## Si3N4 (cubic spinel (c-Si3N4), Fd-3m, 56 atoms per cell, 300 K, synchrotron x-ray powder diffraction)
Measured results
unit cell volume: 462.8 Å³, or 8.26 Å³ per atom

## Ba2Na2US4O2 (P-1, 11 atoms per cell, 100 K, diffraction)
Measured results
unit cell volume: 252.1 Å³, or 22.92 Å³ per atom

## NaClO3 (P213, Z = 4)
Measured results
unit cell volume: 284.5 Å³, or 14.23 Å³ per atom

## SnRh2 (Pnma, 12 atoms per cell, diffraction)
Measured results
unit cell volume: 191.3 Å³, or 15.94 Å³ per atom

## EuTa2O6 (Pmmm, 9 atoms per cell, diffraction)
Measured results
unit cell volume: 117.2 Å³, or 13.02 Å³ per atom

## Ni2Ga (B8, P63/mmc, 6 atoms per cell)
Measured results
unit cell volume: 68.52 Å³, or 11.42 Å³ per atom

## Pb5Ge3O11 (ferroelectric, trigonal P3, P3, Z = 3)
Measured results
unit cell volume: 955.4 Å³, or 16.76 Å³ per atom

## N6H26NiC10O8Cl2 (P-1, 53 atoms per cell, 293 K, diffraction)
Measured results
unit cell volume: 501.2 Å³, or 9.46 Å³ per atom

## EuB2S4 (P21/c, 28 atoms per cell, diffraction)
Measured results
unit cell volume: 515.8 Å³, or 18.42 Å³ per atom

## UMn2 (C15, Fd-3m, Z = 8, X-ray diffraction)
Measured results
unit cell volume: 367.5 Å³, or 15.31 Å³ per atom

## NaNdGa4S8 (Fddd, Z = 16, diffraction)
Measured results
unit cell volume: 4921 Å³, or 21.97 Å³ per atom

## LiON3H2 (P63/mcm, Z = 6, diffraction)
Measured results
unit cell volume: 414.1 Å³, or 9.86 Å³ per atom

## NaGa2Au4 (P21/c, Z = 4, 293 K, diffraction)
Measured results
unit cell volume: 505.2 Å³, or 18.04 Å³ per atom

## NbZn2 (P63/mmc, 24 atoms per cell, diffraction)
Measured results
unit cell volume: 360.4 Å³, or 15.02 Å³ per atom

## MoPbO4 (I41/a, Z = 4, diffraction)
Measured results
unit cell volume: 357.1 Å³, or 14.88 Å³ per atom

## H10SO8 (P-421c, 38 atoms per cell, diffraction)
Measured results
unit cell volume: 355.6 Å³, or 9.36 Å³ per atom

## LiCoO2 (O2, P63mc, Z = 2)
Measured results
unit cell volume: 64.91 Å³, or 8.11 Å³ per atom

## Li4UO5 (tetragonal, I4/m, 20 atoms per cell)
Measured results
unit cell volume: 201.1 Å³, or 10.05 Å³ per atom

## Sr3TbRhO6 (R-3c, hexagonal axes, 66 atoms per cell, powder X-ray diffraction)
Measured results
unit cell volume: 940.1 Å³, or 14.24 Å³ per atom

## KF (Fm-3m, Z = 4, experimental value quoted from Bührer)
Measured results
unit cell volume: 153.1 Å³, or 19.14 Å³ per atom

## CaMgSi (Pnma, Z = 4, 100 K, diffraction)
Measured results
unit cell volume: 272.1 Å³, or 22.68 Å³ per atom

## Na3NpF8 (tetragonal, I4/mmm, Z = 2)
Measured results
unit cell volume: 318.7 Å³, or 13.28 Å³ per atom

## CuMoO4 (P-1, Z = 2, diffraction)
Measured results
unit cell volume: 133.5 Å³, or 11.13 Å³ per atom

## KN3 (F5_2 type, I4/mcm, Z = 4)
Measured results
unit cell volume: 263.1 Å³, or 16.44 Å³ per atom